Computed values

Crystal & Symmetry & System & Theory & Result & measured \\
\hline
CoPtCu$_4$ & P$\bar{3}$m1 & - & PBEsol+DMFT & electronic heat capacity coefficient γ 49.302 mJ/(mol K²) & - \\
Sr$_2$RhO$_4$ (distrontium rhodate) & I4$_1$/acd & - & r2SCAN meta-GGA & isochoric heat capacity (50 K) 30.1 J/(mol K); isochoric heat capacity (100 K) 72.8 J/(mol K); isochoric heat capacity (200 K) 123.9 J/(mol K); isochoric heat capacity (298 K) 146.3 J/(mol K); isochoric heat capacity (600 K) 165.9 J/(mol K); isochoric heat capacity (1000 K) 171.5 J/(mol K) & - \\
K$_5$AgBi$_2$ & R$\bar{3}$m & - & r²SCAN+rVV10 & isochoric heat capacity (50 K) 128.0 J/(mol K); isochoric heat capacity (100 K) 174.4 J/(mol K); isochoric heat capacity (200 K) 192.8 J/(mol K); isochoric heat capacity (298 K) 196.0 J/(mol K); isochoric heat capacity (600 K) 198.4 J/(mol K); isochoric heat capacity (1000 K) 199.2 J/(mol K) & - \\
Fe$_2$TlS$_2$ & I4/mmm & - & PBEsol+DMFT & electronic heat capacity coefficient γ 4.405 mJ/(mol K²) & - \\
BaCa$_3$Te$_4$ & P6$_3$/mmc & - & r²SCAN+rVV10 & vibrational entropy (50 K) 52.8 J/(mol K); vibrational entropy (100 K) 141.6 J/(mol K); vibrational entropy (200 K) 262.4 J/(mol K); vibrational entropy (298 K) 339.2 J/(mol K); vibrational entropy (600 K) 476.0 J/(mol K); vibrational entropy (1000 K) 577.6 J/(mol K) & - \\
hexagonal Ni$_3$Sn & - & - & PBEsol+DMFT & electronic heat capacity coefficient γ 7.272 mJ/(mol K²) & Sommerfeld coefficient = 9 mJ/(mol K²) (from the heat capacity, on a polycrystal) \\
Am2O2S & P-3m1 & - & r2SCAN meta-GGA & energy above hull 0.0 meV/atom; cohesive energy 5.58 eV/atom; states at Fermi level 0.52 per eV per atom; unenhanced Sommerfeld coefficient 6.20 mJ/(mol K²); density 10.24 g/cm³; formation energy with spin-orbit coupling -2.999 eV/atom & - \\
Zn$_2$Ga$_2$Al$_3$ & P$\bar{1}$ & - & r2SCAN meta-GGA & energy above hull 93 meV/atom; cohesive energy 2.68 eV/atom; states at Fermi level 0.34 per eV per atom; unenhanced Sommerfeld coefficient 5.60 mJ/(mol K²); density 4.89 g/cm³ & - \\
MoPd$_2$ & Immm & - & r2SCAN meta-GGA & energy above hull 0.0 meV/atom; cohesive energy 4.69 eV/atom; states at Fermi level 0.67 per eV per atom; unenhanced Sommerfeld coefficient 4.74 mJ/(mol K²); density 11.55 g/cm³ & - \\
AuZnBi & Cmcm & - & r²SCAN+rVV10 & energy above hull 111 meV/atom; cohesive energy 2.72 eV/atom; states at Fermi level 0.28 per eV per atom; unenhanced Sommerfeld coefficient 1.98 mJ/(mol K²); density 11.82 g/cm³; formation energy with spin-orbit coupling -0.043 eV/atom & - \\
Ti$_2$Pd$_9$Al & P4/mmm & - & r2SCAN meta-GGA & energy above hull 1 meV/atom; cohesive energy 4.82 eV/atom; states at Fermi level 0.34 per eV per atom; unenhanced Sommerfeld coefficient 9.5 mJ/(mol K²); density 10.19 g/cm³ & - \\
Pd$_3$TeSe$_5$ & R3 & - & PBEsol+DMFT & electronic heat capacity coefficient γ 9.153 mJ/(mol K²) & - \\
Ta$_6$Cr$_3$Fe$_3$C$_2$ & Imm2 & - & r2SCAN meta-GGA & energy above hull 81 meV/atom; cohesive energy 6.49 eV/atom; states at Fermi level 0.37 per eV per atom; unenhanced Sommerfeld coefficient 12.2 mJ/(mol K²); density 12.75 g/cm³; formation energy with spin-orbit coupling -0.257 eV/atom & - \\
AuNi$_3$ & Pm$\bar{3}$m & at the lattice parameters of AuCu$_3$ & PBEsol+DMFT & electronic heat capacity coefficient γ 103.36 mJ/(mol K²) & - \\
NaTl-type LiZn & Fd-3m & - & r2SCAN meta-GGA & energy above hull 0.0 meV/atom; cohesive energy 1.73 eV/atom; states at Fermi level 0.29 per eV per atom; unenhanced Sommerfeld coefficient 1.38 mJ/(mol K²); density 4.24 g/cm³ & - \\
La$_{12}$Ni$_5$In & Immm & - & r2SCAN meta-GGA & energy above hull 0.0 meV/atom; cohesive energy 4.32 eV/atom; states at Fermi level 0.89 per eV per atom; unenhanced Sommerfeld coefficient 37.6 mJ/(mol K²); density 6.59 g/cm³ & - \\
SnSi$_9$ & Imm2 & - & DFT (PBEsol) & lowest optical phonon at the zone centre (negative if imaginary) 69.79 cm⁻¹; mean linear thermal expansion coefficient at 300 K 2.084 10⁻⁶/K; mean Grüneisen parameter at 300 K 0.336; heat capacity at constant pressure at 300 K 205.1 J/(mol K); entropy at 298.15 K 223.7 J/(mol K) & - \\
Nb$_5$Ge$_3$C & P6$_3$/mcm & - & r2SCAN meta-GGA & energy above hull 0.0 meV/atom; cohesive energy 6.32 eV/atom; states at Fermi level 0.38 per eV per atom; unenhanced Sommerfeld coefficient 8.10 mJ/(mol K²); density 8.36 g/cm³ & - \\
Ni$_2$TeSe$_3$ & C2/m & - & PBEsol+DMFT & electronic heat capacity coefficient γ 7.962 mJ/(mol K²) & - \\
CeAuAl & Pnma & - & r2SCAN meta-GGA & energy above hull 0.0 meV/atom; cohesive energy 4.43 eV/atom; states at Fermi level 0.95 per eV per atom; unenhanced Sommerfeld coefficient 6.75 mJ/(mol K²); density 8.99 g/cm³; formation energy with spin-orbit coupling -0.798 eV/atom & - \\
InAl$_2$P$_3$ & Pmn2$_1$ & - & DFT (PBEsol) & lowest optical phonon at the zone centre (negative if imaginary) 59.51 cm⁻¹; mean linear thermal expansion coefficient at 300 K 3.045 10⁻⁶/K; mean Grüneisen parameter at 300 K 0.449; heat capacity at constant pressure at 300 K 128.16 J/(mol K); entropy at 298.15 K 151.68 J/(mol K) & - \\
WC-type NbN & P-6m2 & +3% shear strain between [0001] and [11-20] & PBEsol+DMFT & electronic heat capacity coefficient γ 0.258 mJ/(mol K²) & unstrained NbN (phase not stated): Sommerfeld coefficient = 2.6 mJ/(mol K²) (low-temperature specific heat) \\
Ca$_2$PdSn & Amm2 & - & r2SCAN meta-GGA & energy above hull 128 meV/atom; cohesive energy 3.55 eV/atom; states at Fermi level 0.53 per eV per atom; unenhanced Sommerfeld coefficient 5.04 mJ/(mol K²); density 4.57 g/cm³; formation energy with spin-orbit coupling -0.668 eV/atom & - \\
Ag$_2$ScAlTe$_4$ & I$\bar{4}$ & - & r²SCAN+rVV10 & isochoric heat capacity (50 K) 96.0 J/(mol K); isochoric heat capacity (100 K) 146.4 J/(mol K); isochoric heat capacity (200 K) 180.8 J/(mol K); isochoric heat capacity (298 K) 190.4 J/(mol K); isochoric heat capacity (600 K) 196.8 J/(mol K); isochoric heat capacity (1000 K) 198.4 J/(mol K) & - \\
Mn$_5$Fe & Cmmm & - & PBEsol+DMFT & electronic heat capacity coefficient γ 43.554 mJ/(mol K²) & - \\
SrScPt$_2$Al & I$\bar{4}$m2 & - & r2SCAN meta-GGA & energy above hull 33 meV/atom; cohesive energy 5.24 eV/atom; states at Fermi level 0.58 per eV per atom; unenhanced Sommerfeld coefficient 6.80 mJ/(mol K²); density 8.54 g/cm³; formation energy with spin-orbit coupling -1.072 eV/atom & - \\
SnGeO$_4$ & Cmmm & - & r2SCAN meta-GGA & vibrational entropy (50 K) 3.6 J/(mol K); vibrational entropy (100 K) 18.0 J/(mol K); vibrational entropy (200 K) 57.6 J/(mol K); vibrational entropy (298 K) 95.4 J/(mol K); vibrational entropy (600 K) 181.8 J/(mol K); vibrational entropy (1000 K) 253.8 J/(mol K) & - \\
InAlPAs & P3m1 & - & r2SCAN meta-GGA & entropy at 298.15 K 116.92 J/(mol K) & - \\
K3PuO4(OH)2·2H2O & P21/c & - & r2SCAN meta-GGA & isochoric heat capacity (50 K) 70 J/(mol K); isochoric heat capacity (100 K) 151 J/(mol K); isochoric heat capacity (200 K) 234 J/(mol K); isochoric heat capacity (298 K) 283 J/(mol K); isochoric heat capacity (600 K) 351 J/(mol K); isochoric heat capacity (1000 K) 389 J/(mol K) & - \\
1T-vanadium diselenide (VSe2) & - & at a pressure of 0.5 GPa & PBEsol+DMFT & electronic heat capacity coefficient γ 11.631 mJ/(mol K²) & - \\
Ba$_2$AuIn$_7$ & P$\bar{4}$m2 & - & r2SCAN meta-GGA & energy above hull 35 meV/atom; cohesive energy 2.96 eV/atom; states at Fermi level 0.34 per eV per atom; unenhanced Sommerfeld coefficient 8.1 mJ/(mol K²); density 7.26 g/cm³; formation energy with spin-orbit coupling -0.533 eV/atom & - \\
MgZrPd$_2$ & Fm$\bar{3}$m & - & PBEsol+DMFT & electronic heat capacity coefficient γ 5.740 mJ/(mol K²) & - \\